Simulation summary

crystal; symmetry; theory; remark; result; experimental value
tetragonal ScMgGe2; P4/mmm, tetragonal; DFT-r2SCAN; -; "energy above hull 150 meV/atom; cohesive energy 3.80 eV/atom; states at Fermi level 0.48 per eV per atom; unenhanced Sommerfeld coefficient 4.56 mJ/(mol K²); density 4.84 g/cm³"; -
tetragonal BaPt4Ga2; P4_2/mnm, tetragonal; DFT-r2SCAN; -; "energy above hull 96 meV/atom; cohesive energy 5.07 eV/atom; states at Fermi level 0.47 per eV per atom; unenhanced Sommerfeld coefficient 7.84 mJ/(mol K²); density 13.63 g/cm³; formation energy with spin-orbit coupling -0.694 eV/atom"; -
tetragonal Mg4PdPt15; P4/mmm, tetragonal; DFT-r2SCAN; -; "energy above hull 0.0 meV/atom; cohesive energy 5.32 eV/atom; states at Fermi level 0.84 per eV per atom; unenhanced Sommerfeld coefficient 39.4 mJ/(mol K²); density 17.16 g/cm³; formation energy with spin-orbit coupling -0.492 eV/atom"; -
tetragonal VRuAu; P4/nmm, tetragonal; DFT-r2SCAN; -; "energy above hull 76 meV/atom; cohesive energy 4.95 eV/atom; states at Fermi level 0.49 per eV per atom; unenhanced Sommerfeld coefficient 3.45 mJ/(mol K²); density 13.02 g/cm³; formation energy with spin-orbit coupling -0.153 eV/atom"; -
monoclinic Y6Se5S; C2/m, monoclinic; DFT-r2SCAN; -; "energy above hull 0.0 meV/atom; cohesive energy 5.42 eV/atom; states at Fermi level 0.30 per eV per atom; unenhanced Sommerfeld coefficient 8.4 mJ/(mol K²); density 5.64 g/cm³"; -
tetragonal BaIr2Sn2; P4/nmm, tetragonal; DFT-r2SCAN; -; "energy above hull 14 meV/atom; cohesive energy 5.04 eV/atom; states at Fermi level 0.53 per eV per atom; unenhanced Sommerfeld coefficient 6.20 mJ/(mol K²); density 10.83 g/cm³; formation energy with spin-orbit coupling -0.465 eV/atom"; -
La2AuSn3; Fmmm; DFT-r2SCAN; -; "energy above hull 64 meV/atom; cohesive energy 4.29 eV/atom; states at Fermi level 0.39 per eV per atom; unenhanced Sommerfeld coefficient 5.52 mJ/(mol K²); density 8.08 g/cm³; formation energy with spin-orbit coupling -0.785 eV/atom"; -
monoclinic YMgAu4; C2/m, monoclinic; DFT-r2SCAN; -; "energy above hull 29 meV/atom; cohesive energy 3.93 eV/atom; states at Fermi level 0.37 per eV per atom; unenhanced Sommerfeld coefficient 5.16 mJ/(mol K²); density 12.86 g/cm³; formation energy with spin-orbit coupling -0.683 eV/atom"; -
tetragonal Y2Au3Al4Si; P-4m2, tetragonal; DFT-r2SCAN; -; "energy above hull 56 meV/atom; cohesive energy 4.45 eV/atom; states at Fermi level 0.34 per eV per atom; unenhanced Sommerfeld coefficient 7.9 mJ/(mol K²); density 7.86 g/cm³; formation energy with spin-orbit coupling -0.727 eV/atom"; -
CuSbSe2; R3m; r2SCAN+rVV10; -; "energy above hull 131 meV/atom; cohesive energy 3.20 eV/atom; states at Fermi level 0.26 per eV per atom; unenhanced Sommerfeld coefficient 2.48 mJ/(mol K²); density 6.11 g/cm³; formation energy with spin-orbit coupling -0.111 eV/atom"; CuSbSe2 (Pnma): formation enthalpy = -98.4 kJ/mol (at 298 K, by electromotive force measurements)
tetragonal DyMgSn; I4/mmm, tetragonal; DFT-r2SCAN; 4f levels left out; "energy above hull 0.0 meV/atom; states at Fermi level 0.33 per eV per atom; unenhanced Sommerfeld coefficient 2.34 mJ/(mol K²); density 6.67 g/cm³; formation energy with spin-orbit coupling -0.669 eV/atom"; -
AuCu3-type lanthanum tristannide (LaSn3); -; DFT-r2SCAN; -; "energy above hull 3 meV/atom; cohesive energy 3.99 eV/atom; states at Fermi level 0.71 per eV per atom; unenhanced Sommerfeld coefficient 6.64 mJ/(mol K²); density 7.43 g/cm³; formation energy with spin-orbit coupling -0.559 eV/atom"; Sommerfeld coefficient = 11 mJ/(mol K²) (AuCu3 type), formation enthalpy = -0.6532 eV/atom (AuCu3 type, 298 K, DTA)
tetragonal Mg2Ir5ZnP2; P4/mbm, tetragonal; DFT-r2SCAN; -; "energy above hull 10 meV/atom; cohesive energy 5.24 eV/atom; states at Fermi level 0.26 per eV per atom; unenhanced Sommerfeld coefficient 6.1 mJ/(mol K²); density 13.06 g/cm³; formation energy with spin-orbit coupling -0.486 eV/atom"; -
monoclinic V3O2Te4; C2/m, monoclinic; r2SCAN+rVV10; -; "energy above hull 201 meV/atom; cohesive energy 4.49 eV/atom; states at Fermi level 0.48 per eV per atom; unenhanced Sommerfeld coefficient 10.26 mJ/(mol K²); density 5.42 g/cm³; formation energy with spin-orbit coupling -1.101 eV/atom"; -
monoclinic La4GeSbTe2; P2/m, monoclinic; r2SCAN+rVV10; -; "energy above hull 5 meV/atom; cohesive energy 5.22 eV/atom; states at Fermi level 0.29 per eV per atom; unenhanced Sommerfeld coefficient 5.52 mJ/(mol K²); density 6.24 g/cm³; formation energy with spin-orbit coupling -1.621 eV/atom"; -
monoclinic Ni8GaSb2; C2/m, monoclinic; DFT-r2SCAN; -; "energy above hull 105 meV/atom; cohesive energy 4.19 eV/atom; states at Fermi level 0.75 per eV per atom; unenhanced Sommerfeld coefficient 19.4 mJ/(mol K²); density 9.34 g/cm³; formation energy with spin-orbit coupling -0.087 eV/atom"; -
perovskite LaPdO3; -; DFT-r2SCAN; -; "energy above hull 41 meV/atom; cohesive energy 5.46 eV/atom; states at Fermi level 0.33 per eV per atom; unenhanced Sommerfeld coefficient 3.95 mJ/(mol K²); density 7.49 g/cm³"; -
TiRuGe; Ima2; DFT-r2SCAN; -; "energy above hull 7 meV/atom; cohesive energy 5.68 eV/atom; states at Fermi level 0.30 per eV per atom; unenhanced Sommerfeld coefficient 2.13 mJ/(mol K²); density 8.28 g/cm³"; -
Ca2Au2In3Ga; Cm; DFT-r2SCAN; -; "energy above hull 9 meV/atom; cohesive energy 3.26 eV/atom; states at Fermi level 0.27 per eV per atom; unenhanced Sommerfeld coefficient 5.12 mJ/(mol K²); density 8.15 g/cm³; formation energy with spin-orbit coupling -0.644 eV/atom"; -
La2MgGa4Al3; P-4m2; DFT-r2SCAN; -; "energy above hull 25 meV/atom; cohesive energy 3.70 eV/atom; states at Fermi level 0.34 per eV per atom; unenhanced Sommerfeld coefficient 8.1 mJ/(mol K²); density 5.22 g/cm³"; -
monoclinic TiNb3V; P2_1/m, monoclinic; DFT-r2SCAN; -; "energy above hull 48 meV/atom; cohesive energy 5.70 eV/atom; states at Fermi level 1.10 per eV per atom; unenhanced Sommerfeld coefficient 12.90 mJ/(mol K²); density 7.33 g/cm³"; -
tetragonal LaNi2Sb2; P4/nmm, tetragonal; DFT-r2SCAN; -; "energy above hull 0.0 meV/atom; cohesive energy 4.41 eV/atom; states at Fermi level 0.43 per eV per atom; unenhanced Sommerfeld coefficient 5.10 mJ/(mol K²); density 8.20 g/cm³; formation energy with spin-orbit coupling -0.739 eV/atom"; -
monoclinic Cs2MnU2Te6; C2/m, monoclinic; r2SCAN+rVV10; -; "energy above hull 62 meV/atom; cohesive energy 3.94 eV/atom; states at Fermi level 0.18 per eV per atom; unenhanced Sommerfeld coefficient 4.6 mJ/(mol K²); density 5.82 g/cm³"; -
orthorhombic TmCo5P3; Pnma, orthorhombic; DFT-r2SCAN; -; "energy above hull 0.0 meV/atom; states at Fermi level 0.38 per eV per atom; unenhanced Sommerfeld coefficient 8.10 mJ/(mol K²); density 8.66 g/cm³; net moment without 4f moments 0.00 μB per formula unit"; -